{"compound": "Mg8PbBi6", "space_group": "R-3", "method": "r2SCAN+rVV10", "energy above hull [meV/atom]": 1, "cohesive energy [eV/atom]": 2.47, "density [g/cm³]": 6.41, "formation energy with spin-orbit coupling [eV/atom]": -0.244}
{"compound": "Ag1 Ba1 Pu1 S3", "space_group": "#63", "method": "r2SCAN+rVV10", "energy above hull [meV/atom]": 0.0, "cohesive energy [eV/atom]": 4.85, "density [g/cm³]": 6.56, "formation energy with spin-orbit coupling [eV/atom]": -1.784}
{"compound": "β-MnSe", "system": "(110) surface", "method": "DFT (r2SCAN)", "surface ionization energy [eV]": 5.85}
{"compound": "Ba2 Ca1 O6 Pd3", "space_group": "#69", "method": "DFT (r2SCAN)", "rms displacement along one axis at 0 K (Ba) [Å]": 0.043, "rms displacement along one axis at 0 K (Ca) [Å]": 0.046, "rms displacement along one axis at 0 K (Pd) [Å]": 0.034, "rms displacement along one axis at 0 K (O) [Å]": 0.058}
{"compound": "Br1 Ca1 O2 Sb1", "space_group": "#11", "method": "DFT (r2SCAN)", "computed band gap [eV]": 3.58}
{"compound": "Ba6 Mg23", "space_group": "#225", "method": "DFT (PBEsol)", "volume [Å³/atom]": 29.4}
{"compound": "S1 Ti2", "space_group": "#62", "method": "DFT (r2SCAN)", "volume [Å³/atom]": 14.6, "experiment": "S1 Ti2 (Pnnm): volume 14.72 Å³/atom (diffraction)"}
{"compound": "As1 Se3 Y4", "space_group": "#139", "method": "DFT (r2SCAN)", "resistivity times mean free path along worst axis [×10⁻¹⁶ Ω m²]": 26.9}
{"compound": "Bi1 O7 Y3", "space_group": "#2", "method": "DFT (r2SCAN)", "computed least direct gap with spin-orbit coupling [eV]": 2.22}
{"compound": "film of AlWO4(20-1) on hexagonal MoS2(0001)", "method": "r2SCAN+rVV10", "work of separation [J/m²]": 0.32, "shortest distance across [Å]": 2.94, "interface dipole [eV]": 0.46}
{"compound": "Tl2SiS3", "space_group": "P-1", "system": "Tl on S's site, site 2i at 0.13 0.51 0.23", "method": "r2SCAN+rVV10 with HSE06 band edges", "remark": "further charges may be stable", "zero phonon line (hole capture at charge 0) [eV]": 1.87, "relaxation energy (hole capture at charge 0) [eV]": 0.44, "mean phonon energy (hole capture at charge 0) [meV]": 15, "classical barrier to nonradiative capture (hole capture at charge 0) [eV]": 1.16, "emission peak if radiative (hole capture at charge 0) [eV]": 1.43, "emission width at 300 K (hole capture at charge 0) [eV]": 0.36}
{"compound": "B2 Co1 Nb1 Ni1", "space_group": "#119", "method": "DFT (r2SCAN)", "field gradient's asymmetry (Ni)": 0.00, "quadrupole coupling size (Ni) [MHz]": 7.04, "highest NQR line (Ni) [MHz]": 3.52, "field gradient Vzz (B) [×10²¹ V/m²]": 0.16, "field gradient's asymmetry (B)": 0.29, "quadrupole coupling size (B) [MHz]": 0.162}